First-principles data

Within r2SCAN+rVV10, Sc2Na3SbTe6 (C2/m, no. 12) is found to have an energy above hull of 2 meV/atom, a cohesive energy of 3.59 eV/atom, a density of 4.93 g/cm³ and a formation energy with spin-orbit coupling of -1.105 eV/atom.
Within r2SCAN+U, Ni2InSbO6 (R3) is found to have an electrons per atom (filled shells, Sb 5s) of 0.7, a band centre from the valence band top (filled shells, Sb 5s) of -8.23 eV, an electrons per atom (filled shells, Sb 5p) of 1.1, a band centre from the valence band top (filled shells, Sb 5p) of -4.95 eV, an electrons per atom (filled shells, O 2p) of 5.1 and a band centre from the valence band top (filled shells, O 2p) of -2.90 eV.
Within r2SCAN+D4, CuC2NH2Br (P-1, no. 2) (+1.2% biaxial strain parallel to (010)) is found to have a volume of 13.5 Å³ per atom. When unstrained CuC2NH2Br (P-1) is measured, the volume is 13.89 Å³/atom (120 K, diffraction).
KLiY2Se4 (Cmcm) was studied in r2SCAN+rVV10, where its mean electron mass equals 0.55 electron masses.
P-type carriers in silver zinc aluminum fluoride (Ag2ZnAlF7) (Imma, no. 74) was studied in HSE06 with spin–orbit coupling (remark: The holes are so heavy that they may hop rather than move in bands, which the calculation assumes), where its highest power factor over relaxation time (300 K) equals 3.7 ×10¹⁰ W/(m K² s), its highest power factor over relaxation time (600 K) equals 3.2 ×10¹⁰ W/(m K² s) and its highest power factor over relaxation time (900 K) equals 2.8 ×10¹⁰ W/(m K² s).
C18H14N2O2S2 (P21/c, no. 14) was studied in r2SCAN+rVV10, where its volume equals 9.6 Å³ per atom. In experiments on C18H14N2O2S2 (P21/c), the volume is 10.31 Å³/atom (296 K, diffraction).
1L WS2 contacted by Ag (110) was studied in r2SCAN+rVV10, where its unrelaxed work of separation equals 0.698 J/m², its spacing equals 2.526 Å and its work function of the contact equals 4.124 eV.
Within r2SCAN, DyMoO4Cl (C2/m) is found to have a highest phonon frequency of 1003 cm-1, a highest longitudinal phonon frequency at gamma of 1003 cm-1, a mean phonon frequency of 332 cm-1, a Debye temperature of the mean phonon frequency of 638 K, a widest phonon gap of 340 cm-1 and a zero point energy of 61.8 meV/atom.
Within r2SCAN+rVV10 shifted to the HSE06 gap, C15H15N3O5S (P-1, no. 2) is found to have a refractive index at 589 nm (at 53° from a) of 1.66, a refractive index at 589 nm (at 28° from b) of 1.76 and a refractive index at 589 nm (at 34° from c) of 1.97.
Ni7Ir3 (C2/m) was studied in r2SCAN, where its elastic constant (C46) equals 0.4 GPa.
Na_Cs in double perovskite ErNaCs2Cl6 (under the most favorable growth conditions for the defect) was studied in r2SCAN+rVV10 with HSE06 band edges, where its formation energy with Fermi level at valence band top (charge 0) equals 0.62 eV, its formation energy with Fermi level at valence band top (charge -1) equals 7.19 eV and its formation energy with Fermi level at valence band top (charge -2) equals 14.10 eV.
Within r2SCAN, the Mg-Rh-Al compound MgRh2Al2 (P4/mbm, no. 127) is found to have a unscreened plasma energy of free electrons of 5.22 eV, a least unscreened plasma energy over polarisations of 4.44 eV, a lowest plasmon of 18.53 eV, a plasmonic quality −ε1/ε2 at 633 nm of 0.26, a sunlight absorbed by an opaque piece of 43 % and a daylight through a 10 nm film of 34 %.
Within HSE06, manganese chromium vanadium telluride (MnCr2VTe6) (R3, no. 146) is found to have a calculated band gap of 0.00 eV.
Ga3InP3Sb (P3m1, no. 156) (-1.6% biaxial strain parallel to (11-20)) was studied in r2SCAN, where its lattice constant a equals 4.009 Å, its lattice constant c equals 13.15 Å, its density equals 4.820 g/cm³, its mean distance to the nearest neighbour equals 2.405 Å, its shortest distance from Ga to its first shell of neighbours equals 2.322 Å and its longest distance from Ga to its first shell of neighbours equals 2.623 Å.
the Mg-Pd compound Mg8Pd (I4/mmm, no. 139) was studied in r2SCAN, where its volume equals 20.6 Å³ per atom.
Within PBEsol, L21 InCo2Fe is found to have a density of states within about 0.2 eV of the Fermi level of 0.348 states/eV per atom, a mean Fermi velocity of 5.476 10⁵ m/s, a spin polarisation near the Fermi level of 22.60 % and a largest spin moment on one atom of 2.839 μB.